| compound | symmetry | case | functional | result | expt. |
|---|---|---|---|---|---|
| α-V₂O₅ | - | temperature: 300 | r²SCAN+rVV10 | κ_L along the highest-κ direction at room temperature (r2SCAN, BTE) 11.00 W/m·K; average lattice thermal conductivity κ_L at room temperature without isotope scattering (Boltzmann transport equation, r2SCAN) 7.00 W/m·K; four-phonon contribution to the total scattering rate of heat-carrying phonons at room temperature (BTE, r2SCAN) 12.1 %; phonon mean free path at 50% cumulative lattice thermal conductivity at room temperature (BTE, r2SCAN) 14.9 nm; lattice contribution to the thermal conductivity along a at room temperature (Boltzmann transport, r2SCAN functional) 6.27 W/m·K; κ_lat,b (300 K, BTE, r2SCAN) 11.00 W/m·K | thermal conductivity 4.4 W/(m K) (298 K) |
| ordered MgSe₀.₂S₀.₈ | I4/mmm | - | r²SCAN | κ_L along the highest-κ direction at room temperature (r2SCAN, BTE) 8.48 W/m·K | - |
| Ra₅Nb₄O₁₅ | P-3m1 | - | r²SCAN | κ_L along the highest-κ direction at room temperature (r2SCAN, BTE) 1.63 W/m·K | - |
| ordered Cd₀.₇₅Zn₀.₂₅Se | P-43m | - | r²SCAN+rVV10 | κ_L along the highest-κ direction at room temperature (r2SCAN, BTE) 4.99 W/m·K | - |
| ZnBeO₂ | I-42d | temperature: 300 | r²SCAN | κ_L along the highest-κ direction at room temperature (r2SCAN, BTE) 28.33 W/m·K; average lattice thermal conductivity κ_L at room temperature without isotope scattering (Boltzmann transport equation, r2SCAN) 28.25 W/m·K; four-phonon contribution to the total scattering rate of heat-carrying phonons at room temperature (BTE, r2SCAN) 4.4 %; phonon mean free path at 50% cumulative lattice thermal conductivity at room temperature (BTE, r2SCAN) 166.9 nm; lattice contribution to the thermal conductivity along a at room temperature (Boltzmann transport, r2SCAN functional) 28.33 W/m·K; κ_lat,b (300 K, BTE, r2SCAN) 28.33 W/m·K | - |
| MgCd₂Se₃ | Imm2 | - | r²SCAN+rVV10 | κ_L along the highest-κ direction at room temperature (r2SCAN, BTE) 5.58 W/m·K | - |
| HfSiO₄ | I4₁/amd | temperature: 300 | r²SCAN | κ_L along the highest-κ direction at room temperature (r2SCAN, BTE) 22.23 W/m·K; average lattice thermal conductivity κ_L at room temperature without isotope scattering (Boltzmann transport equation, r2SCAN) 20.41 W/m·K; four-phonon contribution to the total scattering rate of heat-carrying phonons at room temperature (BTE, r2SCAN) 3.4 %; phonon mean free path at 50% cumulative lattice thermal conductivity at room temperature (BTE, r2SCAN) 87.7 nm; lattice contribution to the thermal conductivity along a at room temperature (Boltzmann transport, r2SCAN functional) 19.29 W/m·K; κ_lat,b (300 K, BTE, r2SCAN) 19.29 W/m·K | thermal conductivity 13.3 W/(m K) (polycrystal, 97.6% dense, 303 K, laser flash and hot disk) |
| InSCl | P2₁/c | - | r²SCAN+rVV10 | κ_L along the highest-κ direction at room temperature (r2SCAN, BTE) 1.71 W/m·K | - |
| Al2BiP | I-42d | - | r²SCAN+rVV10 | κ_L along the highest-κ direction at room temperature (r2SCAN, BTE) 24.11 W/m·K | - |
| La2Sn2O7 | Fd-3m | - | r²SCAN | κ_L along the highest-κ direction at room temperature (r2SCAN, BTE) 7.41 W/m·K | - |
| Sr₃Ga₄O₉ | P-1 | - | r²SCAN | κ_L along the highest-κ direction at room temperature (r2SCAN, BTE) 2.49 W/m·K | - |
| ZnIn₂Se₄ | P-3m1 | - | r²SCAN+rVV10 | κ_L along the highest-κ direction at room temperature (r2SCAN, BTE) 4.90 W/m·K | - |
| calcite-type GaBO₃ | - | - | r²SCAN | κ_L along the highest-κ direction at room temperature (r2SCAN, BTE) 17.51 W/m·K; κ_L(isotopically pure)/κ_L(natural) − 1 (r2SCAN, 300 K) 1.98 % | - |
| La₃Bi₂ThHO₃ | Pmm2 | temperature: 300 | r²SCAN | κ_L along the highest-κ direction at room temperature (r2SCAN, BTE) 6.10 W/m·K; average lattice thermal conductivity κ_L at room temperature without isotope scattering (Boltzmann transport equation, r2SCAN) 4.75 W/m·K; four-phonon contribution to the total scattering rate of heat-carrying phonons at room temperature (BTE, r2SCAN) 8.0 %; phonon mean free path at 50% cumulative lattice thermal conductivity at room temperature (BTE, r2SCAN) 25.5 nm; lattice contribution to the thermal conductivity along a at room temperature (Boltzmann transport, r2SCAN functional) 6.10 W/m·K; κ_lat,b (300 K, BTE, r2SCAN) 5.95 W/m·K | - |
| BiCuSe₂ | Pnma | temperature: 300 | r²SCAN+rVV10 | κ_L along the highest-κ direction at room temperature (r2SCAN, BTE) 2.25 W/m·K; average lattice thermal conductivity κ_L at room temperature without isotope scattering (Boltzmann transport equation, r2SCAN) 1.54 W/m·K; four-phonon contribution to the total scattering rate of heat-carrying phonons at room temperature (BTE, r2SCAN) 16.8 %; phonon mean free path at 50% cumulative lattice thermal conductivity at room temperature (BTE, r2SCAN) 48.7 nm; lattice contribution to the thermal conductivity along a at room temperature (Boltzmann transport, r2SCAN functional) 1.55 W/m·K; κ_lat,b (300 K, BTE, r2SCAN) 2.25 W/m·K | - |
| CeHf3O8 | P-1 | - | r²SCAN | κ_L along the highest-κ direction at room temperature (r2SCAN, BTE) 3.74 W/m·K | - |